Computed values

vdW-DF gives Pb3Cd2S3Te2 (R3m) an electron effective mass of 0.20 m_e. r²SCAN gives Cu2ZnF8 (P2_1/c) a rms displacement at 298 K (F, a) of 0.127 Å, a rms displacement at 298 K (F, b) of 0.151 Å and a rms displacement at 298 K (F, c) of 0.125 Å. r2SCAN+SOC gives electrons in Mg2AlTaN4 (Pmn21) a highest power factor over relaxation time (with a coefficient of at least 100 microvolt per K, 300 K) of 4.4 ×10¹⁰ W/(m K² s). r²SCAN predicts that Hf6CrRu5 (Immm) has a states at the Fermi level of 0.39 per eV per atom. r²SCAN predicts that K4CdP2 (R-3m) has a volume of 36 Å³/atom. v2-sregTM gives L10 CoPt (P4/mmm) a calculated band gap of 0.0 eV. Measurements on CoPt (phase not stated) find a band gap of 0 eV (metallic, no gap). r2SCAN+rVV10 with HSE06 band edges gives the point defect Al_Zn in ordered Mg0.5Zn0.5Se (Cm) (Wyckoff 2a (0.75, 0, 0.25), at the chemical potential limit that most favors the defect) a formation energy with Fermi level in mid gap of -0.37 eV. r2SCAN+U gives KNi(SO4)F (Pna2_1) a magnetic moment of 0.0 μB/atom. r²SCAN gives Ta6MoOs (I4/mmm) a colour CIELAB (L*) of 77, a colour CIELAB (a*) of 4, a colour CIELAB (b*) of 1 and a colour CIELAB (C*) of 4. r2SCAN+rVV10 gives KGaGe2F8 (P-1) a nearest neighbours (Ga–F) of 1.81 Å, a nearest neighbours (Ge–F) of 1.82 Å and a nearest neighbours (K–F) of 2.58 Å. r2SCAN+rVV10 predicts that orthorhombic SrSn (010)/SiC (110) [F-43m] has a shortest distance across of 2.50 Å and an interface dipole of -2.82 eV. r²SCAN gives the point defect W_Nb in MgNb2Ir2 (P4/mbm) (substituted fraction x = 1/12) a substitution energy of 1.0 eV. r²SCAN gives V2FeRh (P4/mmm) a reflectance (450 nm) of 53 %, a reflectance (550 nm) of 56 %, a reflectance (633 nm) of 61 % and a reflectance (650 nm) of 61 %. HSE gives F_O-F_O in theta-alumina a net spin moment (charge +2) of 0 μB, a net spin moment (charge 0) of 0 μB, a net spin moment (charge -1) of 1 μB and a net spin moment (charge -2) of 0 μB. r²SCAN gives ScFeGeH (P4/nmm) a magnetic moment of 0.7 μB/atom. r2SCAN+U predicts that InGa2MoO6 (C2/c) has an electrons per atom (filled shells, In 5s) of 0.5, a band centre from the valence band top (filled shells, In 5s) of -6.39 eV, an electrons per atom (filled shells, In 5p) of 0.7, a band centre from the valence band top (filled shells, In 5p) of -4.84 eV, an electrons per atom (filled shells, Ga 4s) of 0.5 and a band centre from the valence band top (filled shells, Ga 4s) of -7.08 eV. r2SCAN+rVV10 gives Y2MgP (R-3m) a permittivity at 633 nm (ε1) of 5.9 and a permittivity at 633 nm (ε2) of 8.0. GGA-PBEsol gives L10 NiFe (+6.75% shear, axes [001] and [110]) a mean distance to the nearest neighbour of 2.399 Å, a shortest distance from Ni to its first shell of neighbours of 2.399 Å and a longest distance from Ni to its first shell of neighbours of 2.566 Å. PET-MAD-S 1.6 (machine-learned potential) predicts that Ga2AsTe (R-3m) has a volume of 22 Å³/atom. GGA-PBEsol predicts that Ba2SrPbTeS3 (Pm) has a formation energy of -1.7 eV/atom. PBEsol+DMFT at 600 K with a fixed double counting gives Y3Fe4Ni2Ge6 (I4/mmm) (double counting: fixed, bands: pbesol, kelvin: 600) a magnetic ions' share of the states at the poorer edge of the gap by DMFT, taken as 0 if there is no gap or a wide band sets it of 0.00 %. r²SCAN predicts that BaTiTeO6 (P-31c) (at a temperature of 300 K) has a lattice thermal conductivity within one 100 nm grain (a) of 4.3 W/(m K), a lattice thermal conductivity within one 100 nm grain (b) of 4.3 W/(m K) and a lattice thermal conductivity within one 100 nm grain (c) of 2.2 W/(m K). HSE06+D3 predicts that C2H8FN4O4P (Cc) (-1.6% uniaxial strain along [001]) has a volume of 9 Å³/atom. In experiments on unstrained C2H8FN4O4P (Cc), the volume is 9.40 Å³/atom (120 K, diffraction). PET-OMat-S (machine-learned potential) gives Ni2CuIn3 (P-3m1) a formation energy of 0.0 eV/atom.